Simulation summary

Calculations on Li₃VTe₄ (lithium vanadium telluride) (space group #215) with PBEsol yield an average volume per atom of 34 Å³/atom. Calculations on P (space group #10) ([010] axis strained uniaxially by +1%) with rVV10 yield a strain energy of 0.944 meV atom⁻¹ and a uniaxial stress σ (positive in tension) of 1.438 GPa. With r2SCAN, we obtain for CsRbOsF₆ (cesium rubidium osmium fluoride) (space group #149) a nearest-neighbour bond length d(Os–F) of 1.96 Å, a nearest-neighbour bond length d(Rb–F) of 2.76 Å and a nearest-neighbour bond length d(Cs–F) of 3.04 Å. With r2SCAN+rVV10 with HSE06 band edges, we obtain for the point defect Sn_As in Ca₄As₃ (calcium arsenide) (space group #55) (4f position, fractional coordinates 0, 0.5, 0.12, optimal growth conditions for forming this defect) (remark: further charges may be stable) a defect formation energy at the valence band maximum (q = 0) of 0.72 eV and a defect formation energy at the valence band maximum (q = -1) of 0.94 eV. With r2SCAN+rVV10, we obtain for KAgSiAs2 (space group Cmme) an electron density-of-states effective mass of 1.3 m0, a conduction-band effective DOS at 300 K of 3.9e+19 cm⁻³, an energy of the next conduction band above the lowest one of 1.11 eV, a hole effective mass m_p* of 0.27 m0, a valence-band density-of-states effective mass of 0.53 m0 and a 300 K effective density of valence-band states N_V of 9.6e+18 cm⁻³. Calculations on C8H16N2O3 (space group P-1) with r2SCAN+rVV10 shifted to the HSE06 gap yield a RI at 589 nm (vibration direction 9° from a) of 1.56, a RI at 589 nm (47° from the c axis) of 1.62 and a refractive index at 589 nm for light polarized at 45° to b of 1.67. With r2SCAN with HSE06 band edges, we obtain for interstitial N in Ca3N2 (space group R-3c) (in the growth that favours it most) a defect formation energy at the valence band maximum (q = +1) of 0.19 eV, a defect formation energy at the valence band maximum (q = 0) of 1.31 eV, a defect formation energy at the valence band maximum (q = -1) of 2.64 eV and a defect formation energy at the valence band maximum (q = -2) of 4.88 eV. With r2SCAN, we obtain for the (100) surface of La2Pd2Al (space group Immm) a work function φ of 2.2 eV. With r2SCAN, we obtain for the Hf-Ni-Sn compound Hf₃Ni₁₂Sn (space group #123) a V_zz at the Sn nucleus of 1.66 ×10²¹ V/m² and an EFG asymmetry (Sn) of 0.00. Calculations on P3121 Te(10-10) on Pbca ZnAs(001) with r2SCAN+rVV10 yield an ideal work of separation of 0.497 J m-2, a shortest nearest-neighbour distance across the interface of 2.74 Å and an interface dipole barrier of -0.362 eV. With r2SCAN, we obtain for RbSm₂CuS₄ (rubidium samarium copper sulfide) (space group #63) (300 K) a third- to second-order force ratio F_3/F_2 in percent at classical thermal displacements of 21, a percent 4-phonon contribution to τ⁻¹ of heat-carrying phonons of 14 and a percent of lattice heat conduction due to interband phonon tunneling of 6. Calculations on amorphous Hf53Si47 oxide with r2SCAN with HSE06's shift (remark: a learned potential made the glass) yield a calculated Tauc gap of 5.787 eV and a RI at 633 nm of 1.804. With r2SCAN, we obtain for HfTa(PO₄)₃ (space group #161) a root-mean-square displacement of Hf along one axis at 0 K of 0.029 Å, a root-mean-square displacement of Ta along one axis at 0 K of 0.027 Å, a root-mean-square displacement of P along one axis at 0 K of 0.039 Å and a root-mean-square displacement of O along one axis at 0 K of 0.063 Å. With r2SCAN, we obtain for the V-Mn-Zn compound VMn₂Zn (space group #123) an optical absorption per unit volume of a small spherical particle in water between 400 and 700 nm of 12 μm²/μm³ and an optical absorption per unit volume of a small spherical particle in water between 700 and 1350 nm of 6.3 μm²/μm³. Calculations on the Co-Hf-In compound Co₂HfIn (space group #123) with r2SCAN yield an average Bader volume of Co of 15.6 Å^3, an average Bader volume of Hf of 13.4 Å^3 and an average Bader volume of In of 18.1 Å^3. Calculations on InGaP₂(001) contacted by Tb with r2SCAN with HSE06 band edges (remark: this method failed a lab check: a barrier's change between two contacts on one III–V crystal; this method failed a lab check: a barrier's change between two nitrides or other such compounds on Si or Ge; 4f levels left out) yield an n-SBH of 0.698 eV and a p-SBH of 1.04 eV. Calculations on ScFeRuSi₂ (scandium iron ruthenium silicide) (space group #119) with r2SCAN yield a V_zz at the Sc nucleus of -1.79 ×10²¹ V/m², an EFG asymmetry (Sc) of 0.09, an absolute value of eQV_zz/h at the scandium nucleus of 9.54 MHz, a highest Sc NQR frequency of 2.04 MHz, a V_zz at the Fe nucleus of -0.82 ×10²¹ V/m² and an EFG asymmetry (Fe) of 0.12. With r2SCAN, we obtain for CaYbH₂Cl₂ (space group #99) a vib. free energy (50 K) of 78 meV atom⁻¹, a vib. free energy (100 K) of 75 meV atom⁻¹, a vib. free energy (200 K) of 61 meV atom⁻¹, a vib. free energy (298 K) of 39 meV atom⁻¹, a vib. free energy (600 K) of -61 meV atom⁻¹ and a vib. free energy (1000 K) of -245 meV atom⁻¹. Calculations on Hf₃SnO₈ (hafnium tin oxide) (space group #3) with r2SCAN yield a pressure derivative of the band gap of 43.2 meV/GPa, a calculated derivative of the band gap with respect to ln V of -8.06 eV, a calculated volume deformation potential of the minimum direct band gap of -7.72 eV and an incompressibility K of 186 GPa. Calculations on Cs3Pu2ZrTe6 (space group C2/m) with r2SCAN+rVV10 yield a formation energy of -1.4 eV per atom. Calculations on NaCmGe₃₈Se₈S₃₂ (space group #2) with r2SCAN (remark: the magnetic order is undecided) yield a largest atom-resolved magnetic moment of 6.66 μ_B, a magnetization of 0.05 T and a lowest energy among non-FM spin configurations, referenced to FM of 0.0 meV per magnetic atom. Calculations on BiCdO₂Cl (space group #11) (structure relaxed with r2SCAN+rVV10) with G0W0@PBE yield a calculated minimum direct band gap of 4.44 eV. With r2SCAN, we obtain for Sc₅BS₄ (space group #87) a Sc 3d projected DOS at the Fermi level (states/eV per Sc atom) of 0.51, a B 2p projected DOS at the Fermi level (states/eV per B atom) of 0.11 and a S 3p projected DOS at the Fermi level (states/eV per S atom) of 0.045. Calculations on the (F_O + Hᵢ) complex in Si₂N₂O (space group #36) with PBE0 (remark: the host may rearrange around F_O–H_i(0)) yield a trap level E_t − E_v (+2/0) of 2.32 eV and a trap level E_t − E_v (0/−2) of 5.62 eV. Calculations on orthorhombic LuFeO₃ (space group #62) with PBE yield an average volume per atom of 11 Å³/atom. Experimentally, it has a volume of 10.94 Å³/atom (diffraction). With r2SCAN, we obtain for the (101) face of Y-Au-Al compound YAuAl₃ (space group #107) (terminated by a half layer of Y, with Al beneath) a work function φ of 3.6 eV. With r2SCAN+D3(BJ)-ATM, we obtain for Ruddlesden–Popper Sr₃Ti₂O₇ (ε_biax = +1.6% in the (001) plane) an average volume per atom of 13 Å³/atom. As measured, unstrained Sr3Ti2O7 (I4/mmm) has a volume of 12.92 Å³/atom (diffraction). With HSE06, we obtain for Ag2InAlTe4 (space group I-4) a calculated energy gap of 1.5 eV. Calculations on Mg₄Ir₂InGe (magnesium iridium indium germanide) (space group #187) with r2SCAN yield an Ir 5d projected DOS at the Fermi level (states/eV per Ir atom) of 0.67, an In 5s projected DOS at the Fermi level (states/eV per In atom) of 0.068, an In 5p projected DOS at the Fermi level (states/eV per In atom) of 0.87, a Ge 4s projected DOS at the Fermi level (states/eV per Ge atom) of 0.057 and a Ge 4p projected DOS at the Fermi level (states/eV per Ge atom) of 0.75. Calculations on the Ti-Os compound Ti₅Os₂ (space group #166) with r2SCAN yield an interband imaginary permittivity ε″ at 3 eV of 26 and an interband imaginary permittivity ε″ at 5 eV of 14. Calculations on the Hf-Rh-Ir compound Hf₃Rh₂Ir (space group #164) with r2SCAN yield a hafnium 5d occupation number per atom of 2.9, a Hf 5d-band center vs. E_F (occupied states) of -3.47 eV, a rhodium 4d occupation number per atom of 8.3, a Rh 4d-band center vs. E_F (occupied states) of -3.35 eV, an iridium 5d occupation number per atom of 7.9 and an Ir 5d-band center vs. E_F (occupied states) of -3.83 eV. With r2SCAN+rVV10 with HSE06 band edges, we obtain for MgO(100)/NaF(100) an E_v(film) - E_v(substrate) of 2.73 eV and an E_c(film) - E_c(substrate) of 0.583 eV.